Volume: theory against experiment

C4H11NO6P2 (P-1)
- calculated, r2SCAN+rVV10: 8.42 Å³/atom
- experiment: 8.75 Å³/atom (293 K, diffraction)
- experiment: 8.66 Å³/atom (100 K, diffraction)
- experiment: 8.68 Å³/atom (150 K, diffraction)

PdS2 (Pbca)
- calculated, PBE+D3(BJ): 18.22 Å³/atom
- calculated, LDA: 17.58 Å³/atom
- calculated, WC: 17.74 Å³/atom
- calculated, GGA-PBEsol: 18.68 Å³/atom
- calculated, HSE: 22.09 Å³/atom
- experiment: 18.99 Å³/atom (diffraction)

K2Cu3Zn(PO4)3F (P21/m)
- calculated, r²SCAN: 12.64 Å³/atom
- calculated, r2SCAN+U: 12.57 Å³/atom
- experiment: 12.63 Å³/atom (293 K, diffraction)

PuB4 (P4/mbm)
- calculated, GGA-PBE: 10.09 Å³/atom
- calculated, r²SCAN: 10.23 Å³/atom
- experiment: 10.12 Å³/atom (diffraction)

C6H8N2O2S2 (P21/c)
- calculated, r2SCAN+rVV10: 9.89 Å³/atom
- experiment: 10.59 Å³/atom (298 K, diffraction)

Heusler YbAu2In
- calculated, GGA-PBE: 21.69 Å³/atom
- calculated, SevenNet-l3i5 (machine-learned potential): 21.55 Å³/atom
- calculated, r²SCAN: 20.93 Å³/atom
- calculated, CHGNet 0.3.0 (machine-learned potential): 21.45 Å³/atom
- calculated, GGA-PBEsol: 19.91 Å³/atom
- experiment: 20.18 Å³/atom (diffraction)

NaCl-type SnS
- calculated, r2SCAN+rVV10: 24.12 Å³/atom
- calculated, LDA: 23.03 Å³/atom
- calculated, GGA-PBE: 24.97 Å³/atom
- calculated, HSE: 24.33 Å³/atom
- calculated, optB88-vdW: 25.96 Å³/atom
- experiment: 24.39 Å³/atom (diffraction)

Ba2TbNbO6 (I4/m)
- calculated, r²SCAN: 15.21 Å³/atom
- calculated, GGA-PBEsol: 14.9 Å³/atom
- calculated, PBE0: 15.1 Å³/atom
- calculated, BLYP: 15.99 Å³/atom
- calculated, LDA: 14.52 Å³/atom
- experiment: 15.19 Å³/atom (diffraction)